PBEsol predicts that orthorhombic NbGe2 (niobium digermanide) (Pnma, orthorhombic) has a V/N of 16.7 A^3/atom.

In the lab, TiS (R-3m) shows a volume of 14.86 Å³/atom (diffraction). r2SCAN+rVV10 gives tetragonal TiS (titanium(II) sulfide) (P4/nmm, tetragonal) a V/N of 15.4 A^3/atom.

MACE-MPA-0 (machine-learned potential) gives orthorhombic InGa4ScN6 (Pmm2, orthorhombic) a V/N of 12.8 A^3/atom.

r2SCAN predicts that tetragonal Ni6GeAs (P4/mmm, tetragonal) has a V/N of 11.1 A^3/atom.

r2SCAN gives B13P2 (R-3m) a V/N of 9.0 A^3/atom.

r2SCAN gives tetragonal Y4Rh4PbSi3 (I4mm, tetragonal) a V/N of 19.9 A^3/atom.

Experimentally, Cs3Bi2Br9 (P-3m1) has a volume of 38.79 Å³/atom (diffraction). PBEsol predicts that caesium bismuth bromide perovskite has a V/N of 38.0 A^3/atom.

In the lab, C3H8N2S2 (P21/c) shows a volume of 10.41 Å³/atom (293 K, diffraction). r2SCAN+rVV10 gives monoclinic C3H8N2S2 (P2_1/c, monoclinic) a V/N of 9.9 A^3/atom.

r2SCAN gives monoclinic Er2Sc3S6 (C2/m, monoclinic) a V/N of 20.3 A^3/atom.

OFR2 predicts that Ba2CaAl (P4/mmm) has a V/N of 42.8 A^3/atom.

HSEsol predicts that In18GeSb6S35 (Pm) has a V/N of 22.7 A^3/atom.

BEEF-vdW predicts that tetragonal SrCu2O2 (I4_1/amd, tetragonal) has a V/N of 15.6 A^3/atom.

HSE06 gives monoclinic KNaTiO3 (C2/c, monoclinic) a V/N of 14.4 A^3/atom.

r2SCAN gives a random solid solution of CuB0.357Al0.643Se2 (I-42d, tetragonal) a V/N of 19.8 A^3/atom.

HSEsol gives monoclinic InAu2Bi (Pm, monoclinic) (remark: doubtful: it relaxed to a cell whose proportions differ from the given one's by over 8%) a V/N of 22.1 A^3/atom.

PET-OMat-S (machine-learned potential) predicts that tetragonal Hf5Ni3 (P4/mmm, tetragonal) has a V/N of 17.5 A^3/atom.

PET-OMat-S (machine-learned potential) gives monoclinic Ge6Se5Te (C2/m, monoclinic) (at 0.5 GPa) a V/N of 23.8 A^3/atom.

As measured, TiRh (P4/mmm) has a volume of 14.95 Å³/atom (diffraction). MACE-MPA-0 (machine-learned potential) predicts that TiRh (Cmcm) has a V/N of 14.9 A^3/atom.

HSE06 gives AlPtPd2 (C2/m) a V/N of 14.5 A^3/atom.

r2SCAN predicts that Y3MgCu8 (R3m) has a V/N of 16.1 A^3/atom.

r2SCAN gives SrCaIrPtSn4 (Amm2) (-0.5% biaxial strain in the (001) plane) a V/N of 23.5 A^3/atom.

PET-MAD-S 1.6+D3(BJ) (machine-learned potential) gives InAl5P6 (C222) (-1.5% biaxial strain in the (001) plane) a V/N of 20.7 A^3/atom.

r2SCAN gives Mg14CuZn (P-6m2) a V/N of 20.8 A^3/atom.

r2SCAN predicts that trigonal CsTmMo2O8 (P-3m1, trigonal) has a V/N of 20.9 A^3/atom.